Simulation summary

AgScTe₂ (silver scandium telluride) in P3m1, #156 by HSE06 hybrid DFT → calculated least direct gap 1.80 eV
ordered In₀.₇₅Ga₀.₂₅N in P4̄m2, #115 by DFT-LDA → calculated band gap 0.00 eV
β-Ni₄Mo by DFT (PBE) → volume 11.7 Å³/atom; vs experiment: volume = 11.66 Å³/atom (diffraction)
LiPtGa₂ intermetallic in Fm3̄m, #225 by DFT-LDA (remark: without LO-TO splitting) → top optical phonon 350 cm-1
CaF2 in Fm-3m, at 8 GPa by DFT (PBEsol) → volume 12.3 Å³/atom; vs experiment: CaF2 (Fm-3m) at ambient pressure: volume = 13.58 Å³/atom (diffraction)
ordered In₀.₅Ga₀.₅P in P3m1, #156, uniaxial strain ∥ [0001]: +2.4% by PW91 → volume 24.0 Å³/atom
SrAu intermetallic in Cmcm, #63 by r2SCAN, for the best-conducting or the mean polarisation → energy of the lowest plasmon for the best-conducting or the mean polarisation 2.34 eV
monoclinic MnNiLa₂O₆, transition: Curie by r2SCAN+U fit to orders → Curie-Weiss temperature by the fit to orders 334 K, magnon bandwidth by the fit to orders 173 meV; vs experiment: MnNiLa2O6 (double perovskite): Curie-Weiss temperature = 274 K (ceramic, Curie-Weiss fit)